compound, space group, case, functional, result, measured
zinc-blende AlAs, F-43m, -3% uniaxial strain along [110], PBEsol, "G_Hill 39.47 GPa; isotropic Young's modulus in the Voigt–Reuss–Hill (VRH) scheme 101.1 GPa; strain energy 7.197 meV atom⁻¹; uniaxial stress (+ tensile, − compressive) -3.377 GPa; ν (Hill average) 0.281", "unstrained AlAs (F-43m): shear modulus 42.4 GPa, Young's modulus 116 GPa; unstrained AlAs (zincblende, F-43m): Poisson's ratio 0.3"
Sn (tin), "Pm-3m, No. 221", -, r²SCAN, ρ_calc 6.91 g cm⁻³; cohesion energy 3.12 eV/atom; total DOS at the Fermi energy 0.545 per eV per atom, "Sn (I41/amd): cohesive energy 302.1 kJ/mol (enthalpy of atomization at 298 K); Sn (white tin, I41/amd): density 7.3 g/cm³ (293 K)"
Ti2PbBaO6, "Amm2, No. 38", wavelength: 1064, "at 1064 nm, r2SCAN carried to HSE06's gap by Miller's rule", largest phase-matchable effective SHG coefficient at 1064 nm 10.50 pm/V; d_eff²/n³ for phase-matched SHG at 1064 nm 8.61 pm²/V²; powder d_eff (λ = 1064 nm) 11.28 pm/V; d_max at 1064 nm for E(2ω) ∥ E(ω) 18.28 pm/V, -
CaCs2Br4, "I4/mmm, No. 139", -, r2SCAN+rVV10, ρ_calc 3.68 g cm⁻³; energy above the lowest-energy combination of other phases 8 meV atom⁻¹; cohesion energy 3.58 eV/atom, -
BaGeN2, "Cmce, No. 64", -, DD-r2SCANH with spin-orbit coupling, calculated electronic band gap 4.0 eV, -
TlC2O2, "P-1, No. 2", -, r2SCAN+rVV10, ΔHf -0.7 eV/atom, -
hexagonal rhenium diboride, "P63/mmc, No. 194", uniaxial strain ∥ [0001]: -1%, PET-OMAD-S (machine-learned potential), average volume per atom 9 Å³/atom, unstrained ReB2 (P63/mmc): volume 9.08 Å³/atom (diffraction)
HfSiC2, "R3m, No. 160", uniaxial strain ∥ [0001]: -2%, MACE-MPA-0 (machine-learned potential), average volume per atom 13 Å³/atom, -
chalcopyrite-type CuPN2, -, -, "HSE06, on the structure from r2SCAN, of the electrons alone, at long wavelengths", refractive index n (HSE06) 2.331; birefringence Δn calculated with HSE06 0.017, -
B1 zirconium nitride, -, -2.25% biaxial strain parallel to (001), r²SCAN, phonon contribution to the basal-plane electrical resistivity at 300 K 11.44 μΩ·cm; ρph(300 K) along c 16.62 μΩ·cm; electron-phonon coupling strength λ 0.820; electronic mean free path at T = 300 K 5.345 nm, "unstrained ZrN (Fm-3m): electron–phonon coupling constant 0.627 (by McMillan's formula from the critical temperature); unstrained ZrN (cubic (A1), Fm-3m): resistivity 13.6 μΩ cm; unstrained ZrN (fcc, Fm-3m): resistivity 21 μΩ cm"
NaLiBa2F6, P4/mmm, -, r²SCAN, average volume per atom 14 Å³/atom, -
δ′-NbN, P63/mmc, -, PBEsol, lowest zone-center optical phonon frequency (negative if imaginary) 178.2 cm⁻¹; phonon contribution to the basal-plane electrical resistivity at 300 K 15.88 μΩ·cm; ρph(300 K) along c 12.99 μΩ·cm; electron-phonon coupling strength λ 0.187; electronic mean free path at T = 300 K 15.46 nm, "NbN (Fm-3m): electron–phonon coupling constant 0.906 (by McMillan's formula); NbN (cubic, Fm-3m): resistivity 58 μΩ cm; NbN (phase not stated): resistivity 78 μΩ cm"